Na2H2F3(HF2) (#8) was studied in HSE06, where its computed E_g equals 9.14 eV.
MgCdO2 (Fd-3m) (gap: HSE06, wavelength: 589, thickness: 500) was studied in r2SCAN with independent particles and HSE06's gap, at long wavelengths, where its static refractive index in the independent-particle approximation equals 1.98 and its long-wavelength birefringence in the independent-particle approximation equals 0.000.
fergusonite lutetium orthotantalate (#15) (gap: HSE06, wavelength: 589, thickness: 500) was studied in r2SCAN with independent particles and HSE06's gap, at long wavelengths, where its static refractive index in the independent-particle approximation equals 2.07 and its long-wavelength birefringence in the independent-particle approximation equals 0.096.
SrHgTeS (Cmc21) was studied in r2SCAN with independent particles and vdW-DF-cx's gap, where absorption reaches 1 per μm, where its optical absorption edge taken at α = 1 μm⁻¹ equals 0.74 eV.
Within r2SCAN+rVV10, Na3AuO (#221) is found to have a net magnetic moment μ of 0.00 μB/atom.
CsNaS (#129) was studied in r2SCAN+rVV10, where its volume per atom equals 29.5 Å³/atom. Experiment gives CsNaS (P4/nmm) a volume of 30.43 Å³/atom (diffraction).
Within GGA-PBEsol, CsRh2As2 (#139) is found to have a smallest principal value of the phonon-limited resistivity tensor at room temperature of 16.34 μΩ cm, a resistivity anisotropy ρ_max/ρ_min of 5.01, an electron-phonon resistivity at 77 K in the Ziman approximation of 3.72 μΩ cm, a temperature coefficient of resistivity (TCR) due to electron-phonon scattering at room temperature of 0.36 % per K, a Drude scattering time τ at room temperature of 19.9 fs and a ħω_p (PBEsol) of 3.32 eV.
CaCdC2O6 (R-3) was studied in PBE+D3, where its m_e* equals 0.84 m₀.
Within r²SCAN, Ba5PdTl2 (#69) is found to have a largest site-resolved magnetic moment of 0.15 μB, a volume magnetization μ_0M of 0.03 T, an absolute value of the spin polarization at E_F of 60 % and an energetic preference for ferromagnetism over the lowest-lying alternative ordering of 29 meV per magnetic atom.
Within HSE06@PBE, In2Ga3AsN4 (#1) (under uniaxial strain of +2.4% in the [001] direction) is found to have a computed E_g of 1.08 eV.
AlZrC2 (#166) was studied in PW91, where its E_f equals -0.15 eV/atom.
Cs2MnBr5 (P4/mmm) was studied in r²SCAN, where its volume per atom equals 38.7 Å³/atom.